1. TiVIr₆ [P4/mmm, tetragonal]: r2SCAN formation energy -0.67 eV atom⁻¹
2. SrAl₂SnSi [I4mm, tetragonal]: PET-OMAD-S (machine-learned potential) (remark: doubtful: it relaxed to a cell whose proportions differ from the given one's by over 8%) formation energy -0.26 eV atom⁻¹
3. NaTi₂O₄ [Fd3̄m, cubic]: LAK (remark: doubtful: it includes the strain energy of another functional's geometry) formation energy -3.07 eV atom⁻¹
4. KAlSTe [I212121]: HSE06 (remark: doubtful: it includes the strain energy of another functional's geometry) formation energy -1.11 eV atom⁻¹
5. CoNiZnGe [F4̄3m, cubic]: r2SCAN formation energy -0.13 eV atom⁻¹
6. YC [Cc, monoclinic]: r2SCAN+rVV10 formation energy -0.45 eV atom⁻¹
7. B2 YRh [Pm3̄m, cubic]: BEEF-vdW, with its ensemble's spread formation energy -0.88 eV atom⁻¹; vs expt.: formation enthalpy -152.2 kJ/mol (powder, direct synthesis calorimetry at 1473 K)
8. UNpGa [P-1]: r2SCAN formation energy -0.23 eV atom⁻¹
9. Au₂AgInSb [P3m1, trigonal]: r2SCAN+SOC formation energy -0.05 eV atom⁻¹
10. Sr2Bi3V3O14 [P-1]: r2SCAN formation energy -2.41 eV atom⁻¹
11. Sc2ZrPd4Si4 [Immm]: r2SCAN formation energy -0.95 eV atom⁻¹
12. EuSnP [P4/nmm, tetragonal]: r2SCAN+rVV10 formation energy -0.98 eV atom⁻¹
13. ScAlSi [P6̄2m, hexagonal]: AM05 (remark: doubtful: it includes the strain energy of another functional's geometry) formation energy -0.60 eV atom⁻¹
14. Ca₂Cd₄Zn₃Ga [P4̄m2, tetragonal]: r2SCAN formation energy -0.22 eV atom⁻¹
15. BaMg₂Bi₂O₈ [R3̄, rhombohedral]: PBEsol formation energy -1.66 eV atom⁻¹
16. Ta₂Cu₂In [I4/mmm, tetragonal]: PET-OMAD-S (machine-learned potential) formation energy 0.11 eV atom⁻¹
17. Ta4AlSi [I422]: r2SCAN formation energy -0.42 eV atom⁻¹
18. SnIn₄Te₇ [P3̄m1, trigonal]: PET-MAD-S 1.6 (machine-learned potential) (remark: doubtful: it includes the strain energy of another functional's geometry) formation energy -0.38 eV atom⁻¹
19. Mn2Si5N8 [P21]: r2SCAN formation energy -1.02 eV atom⁻¹
20. C5H9Br4Hg2NO2 [P1]: r2SCAN+rVV10 (remark: doubtful: it includes the strain energy of another functional's geometry) formation energy -0.50 eV atom⁻¹
21. B1 MnO: optB86b-vdW formation energy -1.41 eV atom⁻¹; vs expt.: formation enthalpy -385.2 kJ/mol, or -1.996 eV/atom (powder, tabulated thermochemical value)
22. Na2CdPbO4 [P2/m]: RPA@r2SCAN formation energy -1.45 eV atom⁻¹
23. Au3NbSe2STe [Cm]: r2SCAN formation energy -0.38 eV atom⁻¹
24. Ag₂V₂O₇ [C2/m, monoclinic]: r2SCAN formation energy -1.63 eV atom⁻¹